Simulation summary

vdW-DF-cx gives L21 MnCo$_2$Ge a total magnetic moment per atom of 1.25 Bohr magnetons per atom. As measured, MnCo2Ge (Fm-3m) has a saturation moment per atom of 1.278 μB (saturation magnetisation).